First-principles data

Within r²SCAN+rVV10, harmonic, Cd4AsPI2 (I-42m) is found to have an ω_upper/ω_lower of the lowest phonon gap (r2SCAN, 1 if none) of 1.07, an E_ZPE (r2SCAN) of 22.2 meV/atom and a r2SCAN vibrational entropy at 298 K of 372.8 J/(mol K).

Within r2SCAN, Co5InAl4 (P4/mmm) is found to have an energy above the convex hull of 65 meV/atom, a crystal binding energy relative to isolated atoms of 4.41 eV per atom, a density of states at the Fermi energy of 0.25 per eV per atom, a band-structure Sommerfeld coefficient γ_band of 6.0 mJ/(mol K²) and a mass density of 7.08 g/cm3.

Within r2SCAN, Zr2Ni2Si (C2/c) is found to have an energy above the convex hull of 67 meV/atom, a crystal binding energy relative to isolated atoms of 5.75 eV per atom, a density of states at the Fermi energy of 0.84 per eV per atom, a band-structure Sommerfeld coefficient γ_band of 9.90 mJ/(mol K²) and a mass density of 7.08 g/cm3.

CuSc3O6 (Imma) was studied in PET-MAD, harmonic, on a structure that the potential relaxed and DFT didn't, where its ω_upper/ω_lower of the lowest phonon gap (MLIP, 1 if none) equals 1.03, its zero-point vibrational energy (ZPVE) from a machine-learning interatomic potential equals 68.9 meV/atom and its vibrational entropy at 298 K from a machine-learning potential equals 172 J/(mol K).

Within PBEsol, In4As3Bi (P-43m) is found to have a lowest optical phonon frequency at Γ (imaginary shown as negative) of 35.94 cm^-1, a mean linear thermal expansivity at 300 K of 5.264 ppm/K, a macroscopic Grüneisen parameter at 300 K of 0.593, a heat capacity C_p at 300 K of 192.56 J/(mol K) and an entropy at 298.15 K of 338.88 J/(mol K).

Within r2SCAN, Zr3NbSn2C2 (P3m1) is found to have an energy above the convex hull of 13 meV/atom, a crystal binding energy relative to isolated atoms of 6.43 eV per atom, a density of states at the Fermi energy of 0.47 per eV per atom, a band-structure Sommerfeld coefficient γ_band of 8.96 mJ/(mol K²), a mass density of 7.48 g/cm3 and a heat of formation with spin-orbit effects included of -0.771 eV per atom.

Within r²SCAN+DMFT at 600 K with a fixed double counting, CaMgNi4 (F-43m) is found to have a magnetic-ion share of the DMFT DOS at the gap edge where that share is smaller (0 if gapless or if a wide band sets the gap) of 0.00 % and an electronic heat capacity coefficient by DMFT of 23.04 mJ/(mol K²).

Within PBEsol+DMFT, the (100) surface of LaCoSb2 (P4/nmm) (10.9 Å film) is found to have a Sommerfeld parameter γ of 17.056 mJ/(mol K²).

La4PtCu3 (Pmm2) was studied in r2SCAN, where its energy above the convex hull equals 30 meV/atom, its crystal binding energy relative to isolated atoms equals 4.57 eV per atom, its density of states at the Fermi energy equals 0.85 per eV per atom, its band-structure Sommerfeld coefficient γ_band equals 16.00 mJ/(mol K²), its mass density equals 7.74 g/cm3 and its heat of formation with spin-orbit effects included equals -0.428 eV per atom.

Within PBEsol+DMFT, CoAg2AuIn2 (P3m1) is found to have a Sommerfeld parameter γ of 75.60 mJ/(mol K²).

GdCu3Fe4O12 (Im-3) was studied in r²SCAN+U, where its S_vib at 50 K equals 16 J/(mol K), its S_vib at 100 K equals 74 J/(mol K), its S_vib at 200 K equals 224 J/(mol K), its S_vib at 298 K equals 360 J/(mol K), its S_vib at 600 K equals 660 J/(mol K) and its S_vib at 1000 K equals 902 J/(mol K).

Within r2SCAN, Sr3Cu2Fe2O5Se2 (I4/mmm) is found to have a heat capacity at 50 K and constant volume of 90 J/(mol K), a heat capacity at 100 K and constant volume of 185 J/(mol K), a heat capacity at 200 K and constant volume of 273 J/(mol K), a heat capacity at 298 K and constant volume of 308 J/(mol K), a heat capacity at 600 K and constant volume of 337 J/(mol K) and a heat capacity at 1000 K and constant volume of 344 J/(mol K).

Ta9NbSeS3 (P4mm) was studied in r²SCAN+rVV10, where its energy above the convex hull equals 29 meV/atom, its crystal binding energy relative to isolated atoms equals 7.29 eV per atom, its density of states at the Fermi energy equals 0.48 per eV per atom, its band-structure Sommerfeld coefficient γ_band equals 15.8 mJ/(mol K²), its mass density equals 12.92 g/cm3 and its heat of formation with spin-orbit effects included equals -0.593 eV per atom.

Within PBEsol+DMFT, TaNiAl2 (P4/mmm) is found to have a Sommerfeld parameter γ of 4.664 mJ/(mol K²).

NiTiS2 (Pnma) was studied in r2SCAN, where its energy above the convex hull equals 0.0 meV/atom, its crystal binding energy relative to isolated atoms equals 5.00 eV per atom, its density of states at the Fermi energy equals 0.04 per eV per atom, its band-structure Sommerfeld coefficient γ_band equals 0.36 mJ/(mol K²) and its mass density equals 4.64 g/cm3.

TaSiAs (P4/nmm) was studied in r²SCAN, harmonic, where its ω_upper/ω_lower of the lowest phonon gap (r2SCAN, 1 if none) equals 1.04, its E_ZPE (r2SCAN) equals 42.8 meV/atom and its r2SCAN vibrational entropy at 298 K equals 78.6 J/(mol K).

CeRh2Sn2 (P4/nmm) was studied in r2SCAN, where its energy above the convex hull equals 0.0 meV/atom, its crystal binding energy relative to isolated atoms equals 5.04 eV per atom, its density of states at the Fermi energy equals 0.65 per eV per atom, its band-structure Sommerfeld coefficient γ_band equals 7.60 mJ/(mol K²), its mass density equals 9.00 g/cm3 and its heat of formation with spin-orbit effects included equals -0.761 eV per atom.

Within r2SCAN, AgMnUSe4 (Imma) is found to have an energy above the convex hull of 17 meV/atom, a crystal binding energy relative to isolated atoms of 4.07 eV per atom, a density of states at the Fermi energy of 0.32 per eV per atom, a band-structure Sommerfeld coefficient γ_band of 5.25 mJ/(mol K²), a mass density of 6.81 g/cm3 and a heat of formation with spin-orbit effects included of -0.979 eV per atom.

Within PBEsol+DMFT, CoSi2Al6 (P-62m) is found to have a Sommerfeld parameter γ of 4.302 mJ/(mol K²).

Within r²SCAN+U, MgFeCr4O8 (Cm) is found to have a S_vib at 50 K of 7 J/(mol K), a S_vib at 100 K of 34 J/(mol K), a S_vib at 200 K of 119 J/(mol K), a S_vib at 298 K of 206 J/(mol K), a S_vib at 600 K of 409 J/(mol K) and a S_vib at 1000 K of 578 J/(mol K).

Within PBEsol+DMFT, Hf2NbC2N (I4mm) (with the lattice vectors of Hf2ZrC2N) is found to have a Sommerfeld parameter γ of 4.410 mJ/(mol K²).

Within r2SCAN, Gd3Mg3InGa2 (P-62m) is found to have an energy above the convex hull of 0.0 meV/atom, a crystal binding energy relative to isolated atoms of 3.33 eV per atom, a density of states at the Fermi energy of 0.12 per eV per atom, a band-structure Sommerfeld coefficient γ_band of 2.52 mJ/(mol K²) and a mass density of 6.17 g/cm3.

Within PET-OMAD-S (machine-learned potential), pseudocubic Si3P4 (P-43m) is found to have a lowest optical phonon frequency at Γ (imaginary shown as negative) of 148.2 cm^-1, a mean linear thermal expansivity at 300 K of 4.482 ppm/K, a macroscopic Grüneisen parameter at 300 K of 0.521, a heat capacity C_p at 300 K of 144.20 J/(mol K) and an entropy at 298.15 K of 148.75 J/(mol K).

IrAsTe (P2_13) was studied in PBEsol, where its lowest optical phonon frequency at Γ (imaginary shown as negative) equals 100.0 cm^-1, its mean linear thermal expansivity at 300 K equals 6.118 ppm/K, its macroscopic Grüneisen parameter at 300 K equals 1.468, its heat capacity C_p at 300 K equals 70.65 J/(mol K) and its entropy at 298.15 K equals 93.51 J/(mol K).

ruthenium(IV) sulfide (RuS2) (P4_2/mnm) was studied in PBEsol+DMFT, where its Sommerfeld parameter γ equals 3.024 mJ/(mol K²).

Experiment gives CaWO4 (I41/a) a linear thermal expansion coefficient of 14.1 10⁻⁶/K (scheelite, polycrystal, 298 to 1123 K, dilatometry), a Grüneisen parameter of 1.248 (tetragonal, 293 K, Hill average of single-crystal elastic constants), a heat capacity of 114.14 J/(mol K) (single crystal, 298 K) and a standard entropy of 126.4 J/(mol K) (298.15 K, evaluated compilation). Within PBEsol, scheelite calcium wolframate (CaWO4) is found to have a lowest optical phonon frequency at Γ (imaginary shown as negative) of 73.05 cm^-1, a mean linear thermal expansivity at 300 K of 10.65 ppm/K, a macroscopic Grüneisen parameter at 300 K of 1.061, a heat capacity C_p at 300 K of 114.60 J/(mol K) and an entropy at 298.15 K of 129.90 J/(mol K).

Ba2Pt3AgGa4 (P-4m2) was studied in r2SCAN, where its energy above the convex hull equals 39 meV/atom, its crystal binding energy relative to isolated atoms equals 4.27 eV per atom, its density of states at the Fermi energy equals 0.55 per eV per atom, its band-structure Sommerfeld coefficient γ_band equals 13.0 mJ/(mol K²), its mass density equals 9.64 g/cm3 and its heat of formation with spin-orbit effects included equals -0.721 eV per atom.

RhIn2 (I4/mcm) was studied in PBEsol+DMFT, where its Sommerfeld parameter γ equals 3.678 mJ/(mol K²).

AuIn2:Sb (6 Sb_In per 14 In sites) was studied in r2SCAN (remark: it fails the test of stability), where its relative formation volume ΔV_f/V_elements equals 0.392 %, its enthalpy of formation from the elements equals -0.116 eV/atom and its ΔE vs. competing phases equals 0.090 eV/atom.

Sr3In2Bi3 (Cmcm) was studied in r²SCAN+rVV10, where its energy above the convex hull equals 123 meV/atom, its crystal binding energy relative to isolated atoms equals 3.04 eV per atom, its density of states at the Fermi energy equals 0.21 per eV per atom, its band-structure Sommerfeld coefficient γ_band equals 4.08 mJ/(mol K²), its mass density equals 6.89 g/cm3 and its heat of formation with spin-orbit effects included equals -0.688 eV per atom.

Within r²SCAN+rVV10, La3BiNSe (P21/m) is found to have an energy above the convex hull of 117 meV/atom, a crystal binding energy relative to isolated atoms of 5.44 eV per atom, a density of states at the Fermi energy of 0.49 per eV per atom, a band-structure Sommerfeld coefficient γ_band of 6.90 mJ/(mol K²), a mass density of 6.41 g/cm3 and a heat of formation with spin-orbit effects included of -1.651 eV per atom.

La2Ni4AgSn3 (P-4m2) was studied in r2SCAN, where its energy above the convex hull equals 51 meV/atom, its crystal binding energy relative to isolated atoms equals 4.37 eV per atom, its density of states at the Fermi energy equals 0.71 per eV per atom, its band-structure Sommerfeld coefficient γ_band equals 16.6 mJ/(mol K²), its mass density equals 8.11 g/cm3 and its heat of formation with spin-orbit effects included equals -0.456 eV per atom.